Computed values

When Cs3RbAuI2Cl (Pm, no. 6) is calculated with PET-OMat-S (machine-learned potential), the volume is 52.1 Å³/atom.
We ran r2SCAN meta-GGA on Ag2Ga4Al3 (P-1) and found that its volume is 17.5 Å³/atom.
We ran r2SCAN meta-GGA on HfZrTiPd4As4 (Pm, no. 6) and found that its volume is 17.6 Å³/atom.
When CaSn4Te5 (R-3m) is calculated with r2SCAN+rVV10, the volume is 32.2 Å³/atom.
We ran r2SCAN+rVV10 on Ba3PbBi6Se13 (P21/m) and found that its volume is 30.1 Å³/atom. Experiment gives Ba3PbBi6Se13 (P21/m) a volume of 29.56 Å³/atom (diffraction).
We ran mBEEF on CrB-type ScSi (ε_biax = +1% in the (100) plane) and found that its volume is 18.3 Å³/atom.
When TaCo2 (Fd-3m, no. 227) is calculated with MACE-MPA-0 (machine-learned potential), the volume is 12.7 Å³/atom. Measurements on it find a volume of 12.59 Å³/atom (diffraction).
We ran HSE06 hybrid DFT on ZrTaSiGe3 (Pmm2, no. 25) ((1,1) superlattice) and found that its volume is 16.6 Å³/atom.
When KTlSeS (Ima2, no. 46) is calculated with MS-B86bl, the volume is 30.4 Å³/atom.
When CrZn7Ir (Imm2, no. 44) is calculated with DFT (PBEsol), the volume is 13.6 Å³/atom.
When Ca2MgFeO6 (C2/m, no. 12) is calculated with r2SCAN+U, the volume is 10.9 Å³/atom.
When Sr4GaON3 (Pbca, no. 61) is calculated with r2SCAN meta-GGA, the volume is 17.7 Å³/atom. Measurements on Sr4GaON3 (Pbca) find a volume of 18.52 Å³/atom (150 K, diffraction).